| Compound | Symmetry | Case | lab value | Method | Remark | Magnetization M [μB per atom] |
|---|---|---|---|---|---|---|
| orthorhombic RhGeTe | Pbca | - | - | r2SCAN+rVV10 | - | 0.0 |
| monoclinic NaMnPaN₃ | C2/m | - | - | r²SCAN | - | 0.0 |
| A15 Ti₃Ir | - | - | - | GGA-PBEsol | - | 0.0 |
| YbIrSi | Pnma | - | - | r²SCAN | - | 0.0 |
| Sc6Ga2BC | Fm-3m | - | - | GGA-PBEsol | - | 0.0 |
| Bi2SO5 | P2/c | - | - | r2SCAN+rVV10 | - | 0.0 |
| monoclinic Ta₃CoB₄ | P2₁/m | - | - | r²SCAN | - | 0.0 |
| trigonal Ir₅Si₄ | P3̄m1 | - | - | r²SCAN | - | 0.0 |
| Ni5Au | P4/mmm | - | - | MS0 | - | 0.6 |
| rhombohedral Nb₂CN | R3̄m | - | - | r²SCAN | - | 0.0 |
| orthorhombic MnU₂O₆ | Immm | - | - | HSE | - | 0.0 |
| (110)-oriented tetragonal Fe₂Pt₃Ni surface | P4/mmm | 7.6 Å thick film | - | vdW-DF-C09 | - | 1.3 |
| orthorhombic TaCo₆Ag₅ | Cmmm | - | - | GGA-PBEsol | - | 0.6 |
| monoclinic Rb₃CeU₂S₆ | C2/m | - | - | r2SCAN+rVV10 | - | 0.6 |
| hexagonal Fe₃Ni₃SbAs₂ | P6̄2m | - | - | rev-vdW-DF2 | not the ground state | 0.7 |
| tetragonal UPSe | P4/nmm | - | UPSe (I4/mmm): saturation moment per atom 0.3433 μB (5 K, spontaneous moment from easy-axis magnetisation) | DFT-LDA | - | 0.6 |